Computed values

crystal & space group & method & remark & result & measured \\
\hline
V$_{2}$NiS$_{4}$ & Fd-3m & DFT (r2SCAN) & - & largest atomic moment 1.51 μB; magnetisation 0.20 T; size of the spin polarisation at Fermi level 95 % & - \\
AuPdMn & Cmmm & DFT (r2SCAN) & - & largest atomic moment 4.20 μB; magnetisation 0.00 T; size of the spin polarisation at Fermi level 0.0 %; lead of parallel spins over the best other order -96 meV per magnetic atom & - \\
MoVBr$_{6}$ & P-6 & r2SCAN+rVV10 & - & largest atomic moment 1.95 μB; magnetisation 0.00 T & - \\
Fe$_{2}$As$_{2}$O$_{7}$ & C2 & r2SCAN+U & - & largest atomic moment 3.51 μB; magnetisation 0.00 T; lead of parallel spins over the best other order -9 meV per magnetic atom & - \\
CrCo$_{3}$LiS$_{5}$ & R-3m & DFT (r2SCAN) & - & largest atomic moment 2.74 μB; magnetisation 0.00 T; lead of parallel spins over the best other order -120 meV per magnetic atom & - \\
MoVO$_{5}$ & P4/nmm & hybrid DFT (HSE06) & - & largest atomic moment 0.66 μB; magnetisation 0.00 T & MoVO5 (P4/n): ordered moment 0.41 μB (for V, 2 K, neutron powder diffraction) \\
ilmenite (TiFeO$_{3}$) & - & DFT (PBE) & - & largest atomic moment 3.37 μB; magnetisation 0.89 T; size of the spin polarisation at Fermi level 100 %; lead of parallel spins over the best other order 12 meV per magnetic atom & ordered moment 4 μB (for Fe, approximate, neutron diffraction) \\
Cu$_{2}$MnP$_{2}$ & P-3m1 & DFT (r2SCAN) & - & largest atomic moment 3.76 μB; magnetisation 0.55 T; size of the spin polarisation at Fermi level 47 %; lead of parallel spins over the best other order 82 meV per magnetic atom & - \\
Cr$_{3}$P$_{3}$N$_{8}$ & R-3m & DFT (PBE) & - & largest atomic moment 1.78 μB; magnetisation 0.00 T; size of the spin polarisation at Fermi level 0.0 %; lead of parallel spins over the best other order -228 meV per magnetic atom & - \\
LaCrOsO6 & P-31c & r2SCAN+rVV10 & the magnetic order is undecided & largest atomic moment 2.16 μB; magnetisation 0.50 T; size of the spin polarisation at Fermi level 100 %; lead of parallel spins over the best other order 1.2 meV per magnetic atom & - \\
FeCrP$_{2}$ & P2$_{1}$/m & DFT (r2SCAN) & - & largest atomic moment 1.82 μB; magnetisation 0.00 T; size of the spin polarisation at Fermi level 0.0 %; lead of parallel spins over the best other order -23 meV per magnetic atom & - \\
PdCaK$_{2}$F$_{6}$ & R-3 & DFT (r2SCAN) & - & largest atomic moment 1.43 μB; magnetisation 0.00 T; lead of parallel spins over the best other order -2 meV per magnetic atom & - \\
Co$_{4}$YBaP$_{4}$ & P4/mmm & DFT (r2SCAN) & the magnetic order is undecided & largest atomic moment 0.76 μB; magnetisation 0.22 T; size of the spin polarisation at Fermi level 9 %; lead of parallel spins over the best other order 0.0 meV per magnetic atom & - \\
UB$_{2}$C & R-3m & DFT (r2SCAN) & - & largest atomic moment 1.74 μB; size of the spin polarisation at Fermi level 6 %; lead of parallel spins over the best other order -35 meV per magnetic atom & - \\
PtZrMg & F-43m & DFT (PBEsol) & - & largest atomic moment 0.22 μB; magnetisation 0.10 T; size of the spin polarisation at Fermi level 18 % & - \\
Li2GaCrO4 & P2/c & r2SCAN+U & - & largest atomic moment 2.43 μB; magnetisation 0.00 T; lead of parallel spins over the best other order -22 meV per magnetic atom & - \\